B$_2$TaW [Amm2, orthorhombic] / a learned potential, Reuss's bound at 300 K, on a structure that the potential relaxed and DFT didn't / Reuss bulk modulus at 300 K from a machine-learning interatomic potential: 315.0 GPa; vs expt.: Ta0.5W0.5B (alloy, Cmcm): bulk modulus = 337 GPa (radial X-ray diffraction in a diamond-anvil cell)